Q: What does PBEsol+SOC give for Mn1 Os1 Ta2 in P4/mmm, no. 123?
A: The density of states within about 0.2 eV of the Fermi level is 0.761 states/eV per atom, the largest spin moment on one atom is 0.335 μB and the largest orbital moment on one atom, in size is 0.003 μB.

Task: estimate the r²SCAN with HSE06 band edges result for interstitial nitrogen in N2 O3 Ti3 in Cmcm, no. 63 (Δμ from equilibrium with the host's decomposition products) (remark: further charges may be stable).
Answer: formation energy with Fermi level in mid gap 2.32 eV

Task: estimate the r²SCAN+rVV10 result for Nb3WTe6Se2 in Imm2.
Answer: electrons per atom (filled shells, Te 5p) 4.1, band centre from the Fermi level (filled shells, Te 5p) -2.76 eV, electrons per atom (filled shells, Se 4p) 4.3 and band centre from the Fermi level (filled shells, Se 4p) -3.48 eV

Task: estimate the r2SCAN result for Ba2Mg4Sn3Sb in P-4m2.
Answer: volume 29.4 Å³ per atom

Task: estimate the HSE06 result for SrAl2Te2Se2 in Cccm.
Answer: computed least direct gap 3.32 eV, computed band gap with spin-orbit coupling 2.83 eV and computed least direct gap with spin-orbit coupling 3.30 eV

Task: estimate the vdW-DF2 result for Bi2 Ge1 Se1 Te3 in R3m, no. 160.
Answer: lowest optical phonon at the zone centre (negative if imaginary) 24.52 cm⁻¹

In the lab, CuSbS2 (Pnma) at ambient pressure shows a volume of 20.69 Å³/atom (diffraction).
Q: What does r2SCAN give for chalcostibite CuSbS₂ in Pnma, no. 62 (at 8 GPa)?
A: The volume is 18.7 Å³ per atom.

Task: estimate the r2SCAN result for Ga1 In4 Ir1 Y1 in P4/mmm, no. 123.
Answer: computed band gap with spin-orbit coupling 0.00 eV